PBEsol+DMFT gives tetragonal Fe2Ni9Ge (P4/mmm, #123) a largest long-lived d-shell local moment in the paramagnetic state of 2.572 μ_B and a max. instantaneous d moment of 2.783 μ_B.
r²SCAN+U predicts that orthorhombic Ca2BiCrO6 (Cmc21, #36) has a n(Bi 6s) per atom summed over filled states of 1.7, a barycentre of the filled part of the Bi 6s band referenced to the valence band edge E_v of -8.98 eV, a n(Bi 6p) per atom summed over filled states of 1.4, a barycentre of the filled part of the Bi 6p band referenced to the valence band edge E_v of -4.32 eV, a n(Cr 3d) per atom summed over filled states of 4.0 and a barycentre of the filled part of the Cr 3d band referenced to the valence band edge E_v of -4.83 eV.
r²SCAN gives Hf3GeC2 (P63/mmc) (face: (1 0 0)) a γ_(100) for the most stable termination of 2.00 J m⁻² and a work function of the most stable (100) termination of 3.81 eV.
r²SCAN gives tetragonal TaRu3Si2 (P4/mmm, #123) a main component V_zz of the EFG tensor at Ta of 11.7 ×10²¹ V/m², a η_Q(Ta) of 0.00, an absolute value of eQV_zz/h at the tantalum nucleus of 894 MHz, a highest NQR transition frequency for Ta of 191 MHz, a main component V_zz of the EFG tensor at Si of -0.68 ×10²¹ V/m² and a η_Q(Si) of 0.00.
r²SCAN predicts that glassy SiO2-Al2O3-B2O3 (23.8 mol% Al2O3 and 16.1 mol% B2O3, balance SiO2) (remark: a learned potential made the glass) has a static relative permittivity of 4.853.
HSE gives vacancy-mediated Si diffusion on the La sublattice in hexagonal La2O3 (q = -2) (remark: The lowest form's or the saddle's largest moves, in the smaller cell and then in HSE06, add up to over 0.8 Å, so HSE06's value is less sure) a migration barrier within the (0 0 1) plane of 2.21 eV and a highest transition-state energy among solute hops of 2.21 eV.
r²SCAN+rVV10 gives monoclinic MgGa2SnN4 (Pc, #7) (temperature: 300) a phonon thermal conductivity along the c axis at 300 K from r2SCAN Boltzmann transport calculations of 62.60 W/(m K).
r²SCAN predicts that orthorhombic Ba5(BO3)3F (Pnma, #62) has an a of 7.632 Å, a cell length b of 14.839 Å and a lattice constant c of 10.306 Å. Experiment gives it a = 7.608, b = 14.83, c = 10.287 Å (orthorhombic, Sr5(BO3)3F type, Pnma setting, X-ray diffraction, on the paper's own axes).